| crystal | space group | case | experimental value | theory | remark | result |
|---|---|---|---|---|---|---|
| orthorhombic Sc3ZnAl | Cmcm, No. 63 | - | - | DFT (r2SCAN) | - | energy above hull 41 meV/atom; cohesive energy 3.78 eV/atom; states at Fermi level 0.61 per eV per atom; unenhanced Sommerfeld coefficient 7.15 mJ/(mol K²); density 3.73 g/cm³ |
| B19 MoIr | Pmma | -2% uniaxial strain along [001] | - | PBEsol+DMFT | - | electronic heat capacity coefficient γ 3.376 mJ/(mol K²) |
| orthorhombic CaAg2Ga5 | Immm, No. 71 | - | - | DFT (r2SCAN) | - | energy above hull 90 meV/atom; cohesive energy 2.93 eV/atom; states at Fermi level 0.25 per eV per atom; unenhanced Sommerfeld coefficient 4.64 mJ/(mol K²); density 6.48 g/cm³ |
| tetragonal TaNiIrAl | I-4m2, No. 119 | - | - | DFT (r2SCAN) | - | energy above hull 55 meV/atom; cohesive energy 6.48 eV/atom; states at Fermi level 0.08 per eV per atom; unenhanced Sommerfeld coefficient 0.76 mJ/(mol K²); density 13.36 g/cm³; formation energy with spin-orbit coupling -0.654 eV/atom |
| Sr2TiNbO6 | I4/m | +3% uniaxial strain along [110], other dimensions held | - | PBEsol+DMFT | - | electronic heat capacity coefficient γ 8.34 mJ/(mol K²) |
| orthorhombic Ag5Zn2Al | Pbam, No. 55 | - | - | DFT (r2SCAN) | - | energy above hull 28 meV/atom; cohesive energy 2.64 eV/atom; states at Fermi level 0.24 per eV per atom; unenhanced Sommerfeld coefficient 4.48 mJ/(mol K²); density 8.98 g/cm³ |
| tetragonal CaNiRhAs2 | I-4m2, No. 119 | - | - | DFT (r2SCAN) | - | energy above hull 76 meV/atom; cohesive energy 4.33 eV/atom; states at Fermi level 0.75 per eV per atom; unenhanced Sommerfeld coefficient 8.85 mJ/(mol K²); density 6.72 g/cm³ |
| orthorhombic La3PtSi3 | Imm2, No. 44 | - | - | DFT (r2SCAN) | - | energy above hull 37 meV/atom; cohesive energy 5.47 eV/atom; states at Fermi level 0.58 per eV per atom; unenhanced Sommerfeld coefficient 9.59 mJ/(mol K²); density 6.74 g/cm³; formation energy with spin-orbit coupling -0.967 eV/atom |
| Y5In3 | I4/mcm | - | - | DFT (r2SCAN) | - | energy above hull 0.0 meV/atom; cohesive energy 4.03 eV/atom; states at Fermi level 0.53 per eV per atom; unenhanced Sommerfeld coefficient 10.08 mJ/(mol K²); density 5.73 g/cm³ |
| orthorhombic Y2Rh2In (010) surface | Immm, No. 71 | 8.7 Å slab | - | PBEsol+DMFT | - | electronic heat capacity coefficient γ 7.905 mJ/(mol K²) |
| doubly substituted Ni13In9 (Ni → Ag at 5 of 13 Ni sites, In → Sb at 3 of 9 In sites) | - | - | - | DFT (r2SCAN) | it fails the test of stability | volume change on forming from the elements -13.0 %; heat of formation -0.0536 eV/atom; energy above competing phases 0.12 eV/atom |
| orthorhombic GdCrO3 | Pnma, No. 62 | - | - | r2SCAN+U | - | vibrational entropy (50 K) 5.5 J/(mol K); vibrational entropy (100 K) 21.5 J/(mol K); vibrational entropy (200 K) 59.5 J/(mol K); vibrational entropy (298 K) 94.0 J/(mol K); vibrational entropy (600 K) 169.0 J/(mol K); vibrational entropy (1000 K) 230.0 J/(mol K) |
| Hf4AlC2N | P63/mmc | - | - | DFT (r2SCAN) | - | energy above hull 25 meV/atom; cohesive energy 7.30 eV/atom; states at Fermi level 0.37 per eV per atom; unenhanced Sommerfeld coefficient 6.96 mJ/(mol K²); density 11.36 g/cm³; formation energy with spin-orbit coupling -1.164 eV/atom |
| HfMo2 | P63/mmc | - | HfMo2 (Fd-3m): formation enthalpy -19.2 kJ/mol (powder, high-temperature direct synthesis calorimetry); HfMo2 (phase not stated): density 11.5 g/cm³ (approximate) | DFT (r2SCAN) | - | energy above hull 8 meV/atom; cohesive energy 6.03 eV/atom; states at Fermi level 0.55 per eV per atom; unenhanced Sommerfeld coefficient 3.87 mJ/(mol K²); density 11.43 g/cm³; formation energy with spin-orbit coupling -0.160 eV/atom |
| cubic Co4InO8 (001) surface | F-43m, No. 216 | 4.1 Å slab | - | PBEsol+DMFT | - | electronic heat capacity coefficient γ 88.75 mJ/(mol K²) |
| orthorhombic Cr2CoC | Pnma, No. 62 | - | - | PBEsol+DMFT | - | electronic heat capacity coefficient γ 12.076 mJ/(mol K²) |